DFT results

Y6RuSb2 in P-62m, 99Ru Mössbauer spectrum by r2SCAN+rVV10 → quadrupole coupling (Ru) 0.55 mm/s, field gradient Vzz (Ru) 7.04 ×10²¹ V/m²
Sc2In in P63/mmc by DFT-r2SCAN (remark: In frozen waves, with the same functional and other k-points, the mode nearest to the one at 104 cm⁻¹ lies at 90, so that frequency is doubtful) → percent change of axes for 1 percent of volume (a) 0.31, percent change of axes for 1 percent of volume (c) 0.38
Sc₂CrRu₃ in P6₃/mmc by DFT-r2SCAN → nearest neighbours (Ru–Ru) 2.53 Å, nearest neighbours (Cr–Ru) 2.56 Å, nearest neighbours (Sc–Ru) 2.96 Å
MgCoFe₄O₈ in R3m by r2SCAN+U → volume 10.6 Å³/atom
Co₂AgAl₄ in R3̄m, spins alternating (11-20) planes by DFT-PBEsol → net moment 0.00 μB/atom
Cs₃Mn₂I₈ in R3̄m by r2SCAN+U+rVV10 → field gradient Vzz (Mn) -2.57 ×10²¹ V/m², field gradient's asymmetry (Mn) 0.00, quadrupole coupling size (Mn) 20.5 MHz, highest NQR line (Mn) 6.15 MHz
C14H11Cl2NO in Cc by r2SCAN+rVV10 → mean electron mass 9.60 m_e
GaAl₄Sb₅ in I4̄m2 by DFT-r2SCAN → hole mass (harmonic mean over directions) 0.175 m_e
LiMg₄Fe₂H₁₃ in P6₃/mmc by r2SCAN + SOC → valence spin splitting 0.00 meV, valence spin splitting coefficient α 0.00 eV Å, conduction spin splitting 0.00 meV, conduction spin splitting coefficient α 0.00 eV Å
NbCrSi in P6̄2m by DFT-r2SCAN → magnetisation 0.58 T, spin polarisation at Fermi level 28 %
monoclinic barium bismuth oxide in C2/m, -2% biaxial strain in the (001) plane by SevenNet-l3i5 (machine-learned potential) → energy relative to the unstrained cell 7.027 meV/atom, mean in-plane stress, positive in tension -3.302 GPa
chalcopyrite AgGaSe2 in I-42d, holes by HSE06 + SOC → Seebeck coefficient at 600 K (doping 1e+18 per cm³) 586 μV/K, Seebeck coefficient at 600 K (doping 1e+19 per cm³) 391 μV/K, Seebeck coefficient at 600 K (doping 1e+20 per cm³) 219 μV/K, Seebeck coefficient at 600 K (doping 1e+21 per cm³) 103 μV/K
LaY₅Sc₂O₁₂ in P1 by rSCAN → calculated band gap 4.90 eV
Sr₂Ge₂Se₅ in P2₁/c, V_{Ge} defect, site 4e at 0.49 0.02 0.69 by r2SCAN+rVV10 with HSE06 band edges (remark: further charges may be stable) → zero phonon line (hole capture at charge +1) 1.17 eV, relaxation energy (hole capture at charge +1) 0.56 eV, mean phonon energy (hole capture at charge +1) 14 meV, lower bound on the Huang Rhys factor (hole capture at charge +1) 38.7, classical barrier to nonradiative capture (hole capture at charge +1) 0.16 eV, emission peak if radiative (hole capture at charge +1) 0.61 eV
Pr2O2Te in I4/mmm, F on Te's site, in the growth that favours it most by r2SCAN with HSE06 band edges → formation energy with Fermi level in mid gap 0.13 eV
Ba3Sn2Ge2 in Immm by DFT-r2SCAN → reflectance (450 nm) 47 %, reflectance (550 nm) 40 %, reflectance (633 nm) 34 %, reflectance (650 nm) 34 %
hexagonal lanthanum(III) oxide, Caᵢ diffusion, q = +2 by RPA+ on r2SCAN's orbitals (remark: this method missed its lab check) → migration barrier (within the (0 0 1) plane) 1.65 eV
CaB₂C₁₆ in C2/m by DFT-r2SCAN → energy of formation -0.07 eV/atom
Y12Ni5In in Immm by DFT-r2SCAN → elastic constant (C44) 24.6 GPa, elastic constant (C55) 27.7 GPa, elastic constant (C66) 19.9 GPa
MgTi2O2(PO4)2 in P21/c, Li on Mg's site by r2SCAN with HSE06 band edges (remark: further charges may be stable) → zero phonon line (electron capture at charge 0) 3.84 eV, relaxation energy (electron capture at charge 0) 1.44 eV, mean phonon energy (electron capture at charge 0) 74 meV, lower bound on the Huang Rhys factor (electron capture at charge 0) 19.3, classical barrier to nonradiative capture (electron capture at charge 0) 1.00 eV, emission peak if radiative (electron capture at charge 0) 2.40 eV
C6H6F8O6 in C2/c, at 3 GPa by rVV10 → lattice constant a 19.20 Å, lattice constant b 4.950 Å, lattice constant c 10.20 Å, density 2.324 g/cm³, mean distance to the nearest neighbour 1.238 Å, shortest distance from C to its first shell of neighbours 1.251 Å; vs experiment: C6H6F8O6 (C2/c): a = 21.793, b = 5.254, c = 10.807 Å (single crystal, 293 K, single-crystal diffraction, on the paper's own axes)
CuSn in P6/mmm by DFT-PBEsol → lowest optical phonon at the zone centre (negative if imaginary) 27.49 cm⁻¹
monoclinic europium orthoniobate by DFT-r2SCAN → site moments (Eu) 5.96 μB
YSe on In2AsP(110) by r2SCAN with HSE06 band edges (remark: this method failed its lab check) → electron barrier -0.33 eV, hole barrier 1.08 eV
Ca₂Mg₃Cu₂ in C2/m by DFT-r2SCAN → volume 22.8 Å³/atom
Li2Sr3 in P42/mnm, (001) surface, ending in Li over Sr by DFT-r2SCAN → work function 2.74 eV
LaTiAsO₂ in Cmcm, electrons by HSE06 + SOC → highest power factor over relaxation time (300 K) 11 ×10¹⁰ W/(m K² s), highest power factor over relaxation time (600 K) 30 ×10¹⁰ W/(m K² s), highest power factor over relaxation time (900 K) 43 ×10¹⁰ W/(m K² s)
Ni₃InSn₂ in P6/mmm by DFT (LDA) (remark: doubtful: it includes the strain energy of another functional's geometry) → energy of formation -0.31 eV/atom
Zr₇In₃ in C2/m by DFT-r2SCAN → unscreened plasma energy of free electrons 2.61 eV, least unscreened plasma energy over polarisations 2.24 eV, lowest plasmon 15.46 eV, plasmonic quality −ε1/ε2 at 633 nm 0.07, sunlight absorbed by an opaque piece 40 %, daylight through a 10 nm film 23 %
CaLuO(BO3) in Pnma, at 300 K by DFT-r2SCAN → frequency below which heat is carried in 100 nm grains (50%) 78 cm-1, frequency below which heat is carried in 100 nm grains (90%) 280 cm-1
Bi2SnO5 in Pnma by DFT-HSE06 → calculated least direct gap 3.10 eV, calculated band gap with spin-orbit coupling 2.28 eV, calculated least direct gap with spin-orbit coupling 2.84 eV
fergusonite yttrium orthoniobate in C2/c by DFT-r2SCAN → gap slope with pressure -5.6 meV/GPa, calculated gap slope with log volume 0.82 eV, hydrostatic bulk modulus 148 GPa